{"compound": "C₂H₁₂F₆N₂O₆P₂U₂", "space_group": "P1̄", "system": "(1̄11)-oriented surface, H termination above HF, from the bulk band edges", "method": "r²SCAN+rVV10", "surface ionization energy [eV]": 4.8}
{"compound": "K2Cu3S2Br", "space_group": "R-3m", "method": "r²SCAN+rVV10", "volume [Å³/atom]": 26}
{"compound": "wurtzite CdO", "space_group": "P63mc", "system": "+4.5% biaxial strain in the (10-10) plane", "method": "DFT-LDA", "energy relative to the unstrained cell [meV/atom]": 14.35, "mean in-plane stress, positive in tension [GPa]": 3.601}
{"compound": "Au₅SnSi", "space_group": "P4/mmm", "method": "DFT (r2SCAN)", "states at Fermi level with spin-orbit coupling [per eV per atom]": 0.33}
{"compound": "Fe₂MnGa", "space_group": "P4/mmm", "method": "DFT (r2SCAN)", "resistivity times mean free path along worst axis [×10⁻¹⁶ Ω m²]": 16.3, "spin polarisation of current [%]": 13}
{"compound": "Sc₂Hf₂N₃", "space_group": "C2/m", "method": "Eliashberg theory (on r²SCAN's linear response, with PBEsol's spin-orbit correction)", "Sommerfeld coefficient γ in r2SCAN, with any correction for spin-orbit coupling [mJ/(mol K²)]": 5.92, "superconducting temperature by anisotropic Eliashberg theory in r2SCAN, with any correction for spin-orbit coupling [K]": 0.0, "electron-phonon coupling λ": 0.30, "superconducting temperature by isotropic Eliashberg theory [K]": 0.0, "product of λ and the phonons' mean square energy in r2SCAN, with any correction for spin-orbit coupling [meV²]": 531, "logarithmic mean energy of the phonons that couple in r2SCAN, with any correction for spin-orbit coupling [meV]": 32.4}
{"compound": "KTaSiO5", "space_group": "C2/c", "method": "DFT (r2SCAN)", "hole mass (at 18° from the normal to the bc plane) [m_e]": 1.9, "hole mass (at 18° from c) [m_e]": 4.5, "hole mass (along b) [m_e]": 6.5}
{"compound": "Mn₂O₃", "space_group": "R3̄", "experimental value": "Mn2O3 (Pbca): ordered moment = 4.2 μB (for Mn, 2 K, neutron powder diffraction)", "method": "DFT-LDA", "largest spin moment on one atom [μB]": 4.904}
{"compound": "Ba₂Au₃Ga", "space_group": "Pmm2", "method": "DFT (r2SCAN)", "electrons per atom (filled shells, Ga 4p)": 2.6, "band centre from the Fermi level (filled shells, Ga 4p) [eV]": -2.27}
{"compound": "Na₂CaCoF₆", "space_group": "P2₁/c", "method": "r²SCAN+U", "energy above hull [meV/atom]": 43, "density [g/cm³]": 3.33}
{"compound": "SnN₂", "space_group": "Pa3̄", "system": "wavelength: 232", "method": "HSE06 with independent particles", "absorption coefficient at 232 nm on HSE06's bands [per μm]": 38.06, "electronic permittivity by independent particles on HSE06's bands": 6.14}
{"compound": "La₃Pt₄Zn₄", "space_group": "C2/m", "method": "hybrid DFT (HSE06)", "density of states within about 0.4 eV of the Fermi level [states/eV per atom]": 0.431}
{"compound": "GaAlNP", "space_group": "P3m1", "system": "ε = -2.25% along [112̄0], all other strain components zero", "method": "optB88-vdW", "energy relative to the unstrained cell [meV/atom]": 4.627, "uniaxial stress, positive in tension [GPa]": -4.290}
{"compound": "SnH₅C₂PO₃", "space_group": "Cc", "method": "r²SCAN and r²SCAN+rVV10", "highest polar longitudinal frequency [cm-1]": 3101}
{"compound": "MoCr₂Pd₉", "space_group": "P4/mmm", "method": "DFT (r2SCAN)", "formation energy [eV/atom]": -0.1}
{"compound": "Cs₂HPO₃", "space_group": "Pnma", "method": "DFT (r2SCAN)", "energy above hull [meV/atom]": 0.0, "cohesive energy [eV/atom]": 4.26, "density [g/cm³]": 3.93}
{"compound": "BaSi₂As₂", "space_group": "P4₂mc", "method": "DFT (r2SCAN)", "Frohlich binding (hole) [meV]": 8, "Frohlich binding (electron) [meV]": 14}
{"compound": "V6MoGe", "space_group": "Cmmm", "method": "DFT (r2SCAN)", "quadrupole coupling size (Ge) [MHz]": 13.8, "highest NQR line (Ge) [MHz]": 2.26}
{"compound": "HfSnMo₂O₁₀", "space_group": "P1̄", "method": "r²SCAN+D3(BJ)", "remark": "doubtful", "hole mass (harmonic mean over directions) [m_e]": 2.773}
{"compound": "ordered Sr₀.₈Ca₀.₂O", "space_group": "I4/m", "system": "Caᵢ defect, at the defect's most favorable μ limit", "method": "r²SCAN with HSE06 band edges", "remark": "further charges may be stable", "formation energy with Fermi level at valence band top (charge +2) [eV]": -2.51, "formation energy with Fermi level at valence band top (charge 0) [eV]": 7.17}
{"compound": "spinel Ge₃N₄", "system": "O(N) defect, at the chemical potentials of the host's decomposition phases", "method": "r²SCAN with HSE06 band edges", "remark": "further charges may be stable", "formation energy with Fermi level in mid gap [eV]": 0.26}
{"compound": "Co₈Al₃C", "space_group": "P422", "system": "lattice fixed to that of W₈Al₃C", "method": "DFT-LDA", "density of states within about 0.4 eV of the Fermi level [states/eV per atom]": 1.517, "spin polarisation near the Fermi level [%]": -70.29, "largest spin moment on one atom [μB]": 1.359}
{"compound": "Sc₃SeO₂", "space_group": "Immm", "method": "DFT (PBEsol)", "lowest optical phonon at the zone centre (negative if imaginary) [cm⁻¹]": -136.9}
{"compound": "ScZrIn₆", "space_group": "P4/mmm", "method": "DFT (r2SCAN)", "volume [Å³/atom]": 22}
{"compound": "SrB₂S₄", "space_group": "P2₁/c", "system": "N(S) defect, Wyckoff position 4e (0.47, 0.2, 0.06), at the chemical potential limit most favorable to the defect", "method": "r²SCAN with HSE06 band edges", "formation energy with Fermi level at valence band top (charge +1) [eV]": 2.44, "formation energy with Fermi level at valence band top (charge 0) [eV]": 2.58, "formation energy with Fermi level at valence band top (charge -1) [eV]": 3.36}
{"compound": "BaGeO₃", "space_group": "P6̄2m", "method": "DFT (r2SCAN)", "field gradient Vzz (Ba) [×10²¹ V/m²]": -7.87, "field gradient's asymmetry (Ba)": 0.15, "quadrupole coupling size (Ba) [MHz]": 44.9, "highest NQR line (Ba) [MHz]": 22.5, "field gradient Vzz (Ge) [×10²¹ V/m²]": -14.1, "field gradient's asymmetry (Ge)": 0.40}
{"compound": "BaAl₂TiO₆", "space_group": "R32", "method": "DFT (PBEsol)", "volume [Å³/atom]": 11}
{"compound": "TlCuFeBr5", "space_group": "C2/c", "method": "r²SCAN+U+rVV10", "electrons per atom (filled shells, Tl 6s)": 2.0, "band centre from the valence band top (filled shells, Tl 6s) [eV]": -3.67, "electrons per atom (filled shells, Tl 6p)": 0.8, "electrons per atom (filled shells, Cu 3d)": 9.5, "band centre from the valence band top (filled shells, Cu 3d) [eV]": -2.11, "electrons per atom (filled shells, Fe 3d)": 6.2}
{"compound": "MgIn₂Po₄", "space_group": "I4̄", "system": "Cd(Mg) defect, 1 of 5 replaced", "method": "DFT (r2SCAN)", "lattice constant a [Å]": 6.487, "lattice constant c [Å]": 12.93, "mean distance from the doped site to its 4 nearest neighbours [Å]": 2.938, "change in volume per atom [%]": 0.098}
{"compound": "Sr₅Mg₄Ag", "space_group": "P4/mmm", "method": "DFT (r2SCAN)", "plasma frequency [eV]": 4.23, "rms Fermi velocity [×10⁵ m/s]": 5.17, "resistivity times mean free path [×10⁻¹⁶ Ω m²]": 16.6, "lowest plasma frequency [eV]": 4.05, "highest plasma frequency [eV]": 4.31, "resistivity times mean free path along best axis [×10⁻¹⁶ Ω m²]": 15.9}
{"compound": "Na₃InP₂O₈", "space_group": "C2/m", "method": "r²SCAN+D3(BJ)-ATM", "hole mass (harmonic mean over directions) [m_e]": 2.079}
{"compound": "Cd(CH₄N₂S)₂(SCN)₂·2H₂O", "space_group": "P1̄", "system": "In(Cd) defect", "method": "r²SCAN+rVV10 with HSE06 band edges", "emission width at 300 K (hole capture at charge 0) [eV]": 0.60}